Calculations on rock-salt SnSb with GGA-PBEsol yield a formation energy of -0.02 eV per atom.
With PET-OMAD-S (machine-learned potential), we obtain for CaMg2 (P63/mmc) an average volume per atom of 27.6 Å³ per atom. Experiment gives CaMg2 (P63/mmc) a volume of 28.74 Å³/atom (293 K, diffraction).
With GGA-PBE, we obtain for Ca<sub>2</sub>WMoO<sub>8</sub> (No. 5) (-1% isotropic strain within the (010) plane) an E(ε) − E(0) of 1.191 meV/atom and a mean biaxial stress (tension positive) of -1.230 GPa.
Calculations on KNa<sub>5</sub>O<sub>3</sub> (No. 156) with r2SCAN+rVV10 yield a net spin moment of 0.00 μB/atom.
With r2SCAN+U, we obtain for NaCr2O4 (P21/m) (remark: the magnetic order is undecided) a largest local moment of 2.14 μ_B, a μ<sub>0M</sub> of 0.71 T, a magnitude of the spin polarisation P at the Fermi energy of 100 % and an E(lowest non-FM order) − E(FM) of 1 meV per magnetic atom.
With r²SCAN, we obtain for RbScCl<sub>3</sub> (No. 194) a largest local moment of 0.12 μ_B, a μ<sub>0M</sub> of 0.02 T and a magnitude of the spin polarisation P at the Fermi energy of 57 %.
Calculations on MgZnO2 (P3m1) (-1% biaxial strain in the (0001) plane) with GGA-PBEsol yield an average volume per atom of 11.7 Å³ per atom.
With r2SCAN+D3(BJ), we obtain for Ta<sub>2</sub>AgAl<sub>5</sub> (No. 123) a formation energy of -0.11 eV per atom.
Calculations on CaSb<sub>2</sub>O<sub>6</sub> (No. 193) with r²SCAN yield a crystal density of 5.14 g/cm^3, an energy above the lowest-energy combination of other phases of 18 meV/atom and a cohesive energy (E<sub>coh</sub>) of 4.74 eV per atom.
Calculations on Mg<sub>2</sub>Au<sub>3</sub>Ga (No. 164) with GGA-PBE yield a formation energy of -0.46 eV per atom.
With r²SCAN, we obtain for body-centered cubic Na an average volume per atom of 37.7 Å³ per atom. Experimentally, it has a volume of 39.49 Å³/atom (293 K, diffraction).
With DFT-LDA, we obtain for a 2D slab of CuSn<sub>3</sub>O<sub>4</sub> (No. 107) (number of layers: 1) a cleavage energy of 0.47 J/m^2.